Calculated properties

compound & space group & method & cell volume per atom [Å3/atom] & lab value \\
\hline
tetragonal Cd4O5Sr & I4/m, No. 87 & GGA-PBEsol & 13.6 & - \\
monoclinic C10H8BrN3O2 & P21/m, No. 11 & rVV10 & 10.5 & volume 11.25 Å³/atom (295 K, diffraction) \\